In the lab, AuCu3 (Pm-3m) shows a C11 of 187 GPa (L1_2, single crystal, 298 K), a C12 of 138.3 GPa (fcc, single crystal, ordered) and a C44 of 66.3 GPa (fcc, single crystal, ordered). In the lab, AuCu3 (fcc, Fm-3m) shows a Young's modulus of 114.74 GPa (polycrystal). With PBEsol, we obtain for L12 AuCu3 in Pm-3m a density of states within about 0.4 eV of the Fermi level of 0.275 states/eV per atom, a shear modulus (Hill average) of 57.03 GPa, a Young's modulus (Hill average) of 153.9 GPa, an elastic constant C11 of 215.5 GPa, an elastic constant C12 of 148.0 GPa and an elastic constant C44 of 81.00 GPa.
With PBEsol, we obtain for CaLa in P4/mmm a density of states within about 0.4 eV of the Fermi level of 1.695 states/eV per atom, a shear modulus (Hill average) of 11.92 GPa, a Young's modulus (Hill average) of 30.71 GPa, a highest zone-centre vibration of the computed cell of 178.9 cm⁻¹, a Poisson's ratio (Hill average) of 0.288 and a longitudinal speed of sound in a polycrystal of 3.160 km/s.
Calculations on RhAl in R-3m with PBE (remark: doubtful) yield a density of states within about 0.4 eV of the Fermi level of 0.298 states/eV per atom.
With PBE, we obtain for Hf3Zr3O2 in P312 (2 + 2 superlattice) (remark: doubtful: the k-mesh, or the interpolation on it, may be too coarse) a density of states within about 0.4 eV of the Fermi level of 0.618 states/eV per atom.
Calculations on body-centered cubic Sr with PBE+D3 yield a density of states within about 0.4 eV of the Fermi level of 1.248 states/eV per atom.
Calculations on hcp Hf in P63/mmc with r²SCAN yield a density of states within about 0.4 eV of the Fermi level of 0.742 states/eV per atom.
With RPBE, we obtain for In in I4/mmm a density of states within about 0.4 eV of the Fermi level of 0.436 states/eV per atom.
Calculations on a neutral Nb vacancy (site 2 of 2) in Ta2Nb3N5 in P-6m2 (40-atom cell) with r2SCAN+D3(BJ)-ATM yield a density of states within about 0.4 eV of the Fermi level of 0.191 states/eV per atom.
With PBE, we obtain for BeAlNi2 in Fm-3m a density of states within about 0.4 eV of the Fermi level of 0.518 states/eV per atom, a shear modulus (Hill average) of 51.52 GPa, a Young's modulus (Hill average) of 140.1 GPa, a highest zone-centre vibration of the computed cell of 383.5 cm⁻¹ and a Poisson's ratio (Hill average) of 0.360.
With PBE, we obtain for a neutral tellurium monovacancy (V_Te) (next to 6 Ge) in GaGe2SbTe5 in P3m1 (supercell of 36 atoms) a density of states within about 0.4 eV of the Fermi level of 0.325 states/eV per atom.
Calculations on carbon substituting for nitrogen (C_N) in delta′-Ti2N (dopant: C, 25%) with LDA yield a density of states within about 0.4 eV of the Fermi level of 0.524 states/eV per atom.
Calculations on neutral molybdenum on the platinum site (Mo_Pt) in PtMoO4 in Cmmm (supercell of 24 atoms) with PBEsol yield a density of states within about 0.4 eV of the Fermi level of 0.495 states/eV per atom.
Calculations on Ba3Ru2S7 in C2/m (P = 1 GPa) with r²SCAN yield a density of states within about 0.4 eV of the Fermi level of 0.695 states/eV per atom.
Calculations on bcc Nb with PBEsol (remark: doubtful) yield a density of states within about 0.4 eV of the Fermi level of 1.357 states/eV per atom.
As measured, W (Im-3m) has a plasma energy of 6.4 eV. As measured, W (Im-3m) has a product of resistivity and mean free path of 10.1 10⁻¹⁶ Ω m² (film, by Fuchs' model, Fuchs-Sondheimer fit of resistivity against thickness). With LDA, we obtain for W in Im-3m a density of states within about 0.4 eV of the Fermi level of 0.475 states/eV per atom, a Drude plasma energy (mean over directions) of 8.142 eV and a resistivity times mean free path, ρλ (mean over directions) of 7.439 10⁻¹⁶ Ω m².
With PBE, we obtain for VNbO4 in I41md a density of states within about 0.4 eV of the Fermi level of 0.361 states/eV per atom, a spin polarisation near the Fermi level of 87.02 % and a largest spin moment on one atom of 1.883 μB.